We ran r²SCAN+rVV10 with HSE06 band edges on S on Cd's site in CdS (P63mc) (site 2b at 1/3 2/3 0.17) and found that its number of unpaired spins in charge state +2 is 0.00, its number of unpaired spins in charge state +1 is 1, its number of unpaired spins in charge state 0 is 0.00, its number of unpaired spins in charge state -1 is 1 and its number of unpaired spins in charge state -2 is 0.00.
We ran r²SCAN shifted to the HSE06 gap on Na3Ce2ScS6 (C2/m) and found that its direct optical absorption onset E_onset at 1 μm⁻¹ is 2.83 eV, its calculated absorption edge offset above Eg is 0.08 eV, its direct optical absorption onset E_onset at 10 μm⁻¹ is 5.35 eV, its absorption coefficient at 589 nm from direct transitions is 0.00 per μm and its maximum theoretical PV efficiency for a 0.5-micrometer-thick absorber (direct absorption only) is 5.9 %.
We ran DFT (r2SCAN) on K3GaF6 (P2_1/c) and found that its volume per atom is 16.1 Å³ per atom. Measurements on K3GaF6 (Fm-3m) find a volume of 16.26 Å³/atom (diffraction).
We ran hybrid DFT (HSE06) on Mn on Si's site in amorphous Si2N2O (remark: this method missed its lab check in oxides; a learned potential made the glass; only 2 of 6 sites gave a value) and found that its standard deviation over sites of the vertical charge transition level above the VBM, charge 0 to +1 is 0.04 eV.
We ran PET-OMat-S (machine-learned potential) on SrGeS2 (P4/mmm) and found that its volume per atom is 24.4 Å³ per atom.
We ran hybrid DFT (HSE06) on K3AcPu2S6 (C2/m) and found that its calculated bandgap is 2.25 eV.
We ran DFT (r2SCAN) on the (1 3 0) surface of Ti6SiN4 (Cmcm) (terminated by half a layer of Si, with Ti beneath) and found that its direction-averaged surface stress (tensile positive) is 3.2 N/m.
When AgAlGe2O6 (C2/c) is calculated with DFT (r2SCAN), the E_hull is 75 meV atom⁻¹, the cohesive energy Ec is 5.02 eV per atom and the D_calc is 4.54 g cm⁻³.
When F substituting for O in laurionite-type Pb(OH)I (host decomposition products as atomic reservoirs) is calculated with r²SCAN with HSE06 band edges, the formation energy ΔEf with the Fermi level at the center of the bandgap is 1.66 eV.
We ran DFT (r2SCAN) on a neutral S interstitial in HgSnS (P-1) (36-atom cell) and found that its calculated HOMO-LUMO energy gap ΔEHL is 0.000 eV.
When Zr4PtZn (Cmmm) is calculated with DFT (r2SCAN), the DOS within ~0.2 eV of EF is 0.692 states/eV per atom.
We ran DFT (r2SCAN) on HfZr2TaN (P4/mmm) and found that its calculated electronic band gap Eg with SOC included is 0.00 eV.